AlAgSe2 (P3m1), -1.5% biaxial strain in the (0001) plane, other dimensions held
functional: LDA
ΔE vs. the undeformed cell: 4.974 meV per atom
mean biaxial stress (tension positive): -2.626 GPa

H4MnBi3NS6 (R3)
functional: PBEsol
single-crystal elastic constant C44: 22.92 GPa
largest atomic spin magnetic moment: 4.266 μB
ν_VRH: 0.261
longitudinal wave velocity of the polycrystalline aggregate: 3.044 km/s
transverse wave speed cT in a polycrystalline solid: 1.732 km/s
θD^el: 216.5 K

InPbNaCl6 (P-31c)
functional: r2SCAN shifted to the HSE06 gap + SOC
absorption threshold for vertical transitions at α = 1 μm⁻¹: 3.86 eV
calculated optical absorption onset relative to Eg: 0.04 eV
absorption threshold for vertical transitions at α = 10 μm⁻¹: 4.02 eV
direct absorption coefficient at 589 nm: 0.00 per μm
η_max of an ideal 0.5 μm thick solar cell (direct transitions only): 0.1 %

Cu3KS2 (C2/m)
functional: LDA
mean atomic volume: 16 Å³/atom
lab value: volume 18.23 Å³/atom (diffraction)

Cd4Te3S (I-42m)
functional: the study of doping limits (r2SCAN, against HSE06's band edges)
p-type Fermi level limit above Ev: -0.17 eV
E_CBM − E_pin for n-type doping: -0.60 eV

AgOF (P-1)
functional: r2SCAN shifted to the HSE06 gap
refractive index n (λ → ∞): 2.07
clamped-ion dielectric permittivity ε(∞): 4.27
index of refraction at 589 nm: 2.68
long-wavelength Δn: 0.739
Δn(589 nm): 1.605
absorption threshold for vertical transitions at α = 1 μm⁻¹: 2.10 eV

Ba2NF(0001) with a Pd3P2S8(0001) overlayer
functional: r2SCAN+rVV10
work of separation per unit area: 0.276 J/m^2
shortest film–substrate distance: 3.08 Å

AgCaP (P4/nmm)
functional: r2SCAN shifted to the HSE06 gap
ordinary refractive index at 589 nm: 3.46
refractive index nc at 589 nm: 4.14

Zn7MgS5Te3 (Cm), As_S defect (site 4 of 5), 1 in 10
functional: HSE06
calculated largest Eg near the Fermi energy: 1.752 eV
calculated HOMO-LUMO energy gap ΔEHL: 0.000 eV

AlGa2AsTe3 (Cm), at 600 K
functional: r2SCAN+rVV10
median speed of the phonons responsible for heat conduction along the easiest heat-flow direction: 1.4 km/s
median relaxation time of heat-carrying phonons along the highest-κ direction: 8.8 ps

GaZn2CuS4 (I-42m)
functional: r2SCAN
remark: signs depend on the cell's orientation
SHG coefficient d14: -8.07 pm/V

Sr6Te5Se (C2/m)
functional: MACE-MPA-0 (machine-learned potential)
θD^el: 214.6 K

TiLu2O5 (Pnma), (101)-oriented surface, O-terminated, with Ti, Lu, O, 2 O, O, O, Ti, Lu, LuO and O beneath, from the bulk band edges
functional: HSE06
conduction band minimum below the vacuum level: 2.2 eV

Ga3Al3Sb5As (P3m1)
functional: PBEsol
lowest zone-centre optic mode frequency (negative when imaginary): 30.43 cm-1
lattice thermal conductivity (κxx + κyy + κzz)/3 at 300 K: 19.22 W m⁻¹ K⁻¹
κL (⊥ c, 300 K): 22.36 W m⁻¹ K⁻¹
direction-averaged lattice contribution to the thermal conductivity at 300 K with every element isotopically pure: 19.52 W m⁻¹ K⁻¹

InGeTe3 (P-31m)
functional: self-consistent phonons (a learned potential corrected by r2SCAN+rVV10, on DFT's structure as the potential relaxed it when warm)
SCPH lattice vibrational free energy at 300 K (r2SCAN-corrected machine-learned force field): -57.6 meV per atom
SCPH volume V at T = 300 K with an interatomic potential corrected to the r2SCAN level: 32.24 Å³/atom
degree of anharmonicity at 300 K (SCPH, machine-learned potential corrected to r2SCAN+rVV10): 0.244

Yb3Ge5/ZnO(0001) interface
functional: r2SCAN
γ_int: -2.99 J/m^2